First-principles data

Q: What does PBEsol+SOC give for rock-salt AgBr [Fm-3m]?
A: The calculated band gap is 0.41 eV.
When it is measured, the band gap is 2.5 eV (powder, UV-vis diffuse reflectance).

Task: estimate the HISS result for Sc₃ZnO [P6₃/m].
Answer: calculated band gap 0.00 eV

Q: What does HSE06 give for CsPtO₃ [P6₃/mmc]?
A: The calculated band gap is 1.01 eV.

Q: What does HSE06 give for Ni2PtS6 [C2/m]?
A: The calculated band gap is 0.57 eV.

Q: What does r2SCAN give for SrNiSeO₆ [P312] (at the lattice parameters of SrNiTeO₆)?
A: The calculated band gap is 1.40 eV.

Task: estimate the HSE06 result for Ce₄UO₁₀ [I4/m].
Answer: calculated band gap 0.29 eV

Task: estimate the r²SCANh result for RaCeN₂ [Cm].
Answer: calculated band gap 1.06 eV

Q: What does HSE06 give for PdPtAu₄ [Amm2]?
A: The calculated band gap is 0.00 eV.

Q: What does HSE06 give for LaRu₂AlO₆(110) [Pmn2₁] (8.9 Å slab) (remark: doubtful: the cell may not be fully relaxed)?
A: The calculated band gap is 0.60 eV.

Q: What does HSE06 give for BiGaHfO₅ [C2/c]?
A: The calculated band gap is 3.09 eV.

Task: estimate the HSE06 result for Ba₂PtUS₆ [I4/m].
Answer: calculated band gap 1.84 eV

Q: What does r²SCAN+U give for Mn₂O(PO₄) [C2/c]?
A: The calculated band gap is 0.41 eV.

Q: What does r2SCAN give for Ni₃ZnO₇ [R3̄] (under biaxial strain of +2% in the (0001) plane, other dimensions fixed)?
A: The calculated band gap is 1.08 eV.

Q: What does GW (G₀W₀@PBEsol) give for K2RbAsF6 [Fm-3m]?
A: The calculated band gap is 5.92 eV.

Task: estimate the HSE06 result for Ag₆TeF₁₂ [R3̄].
Answer: calculated band gap 0.00 eV

Q: What does evGW0@r²SCAN give for YSc₂InN₄ [I4/mmm] (remark: doubtful: the k-points may have missed a band edge, or a crossing of bands)?
A: The calculated band gap is 1.77 eV.

Q: What does r2SCAN give for Li₃La₃PbSn₂ [P6̄2m]?
A: The calculated band gap is 0.00 eV.

Q: What does mBJ give for Sr2PtTeO6 [C2/m]?
A: The calculated band gap is 2.42 eV.

Q: What does HSE06 give for La₆C₂NF₃ [C2/m]?
A: The calculated band gap is 0.00 eV.

Task: estimate the HSE06 result for Mg₃RhCu₂In₃(101̄0) [P6̄2m] (19.7 Å slab).
Answer: calculated band gap 0.00 eV

Q: What does vdW-DF-C09 give for Ni₄In₃Sn₂Sb [P3m1] (at the lattice parameters of Pd₄In₃Sn₂Sb)?
A: The calculated band gap is 0.00 eV.

Task: estimate the optB88-vdW result for AsSeI [P2₁/c].
Answer: calculated band gap 1.15 eV

Task: estimate the optB86b-vdW result for chalcopyrite zinc silicon diphosphide (-0.8% (110) biaxial strain).
Answer: calculated band gap 1.24 eV
In the lab, unstrained ZnSiP2 (chalcopyrite, I-42d) shows a band gap of 2.05 eV (single crystal, 298 K, approximate value).

Task: estimate the r²SCANh result for C₁₀H₂F₄O₂S [P1̄].
Answer: calculated band gap 3.94 eV

Q: What does HSE06 give for a random alloy of La0.75Y0.25NbO4 [C2/c]?
A: The calculated band gap is 5.33 eV.

Task: estimate the HSE06 result for Ca₅SnTe₆ [C2/m].
Answer: calculated band gap 2.27 eV

Task: estimate the PBEsol result for TiPd₂Ag₄ [C2/m] (20 GPa).
Answer: calculated band gap 0.00 eV

Q: What does HSE06 give for Ba2YInS5 [Cmc21]?
A: The calculated band gap is 2.71 eV.

Task: estimate the HSE06 result for Cu₂GaAlTe₄ [I4̄].
Answer: calculated band gap 1.57 eV
Experimentally, Cu2GaAlTe4 (alloy, I-42d) has a band gap of 1.45 eV (nanostructure).

Q: What does HSE06 give for Sr₂GaAlTe₅ [Cmc2₁]?
A: The calculated band gap is 1.25 eV.

Task: estimate the HSE06 result for Cm₂(CN₂)₃ [C2/m].
Answer: calculated band gap 3.72 eV

Q: What does HSE06 give for SnGe2Se3 [P21/m]?
A: The calculated band gap is 0.80 eV.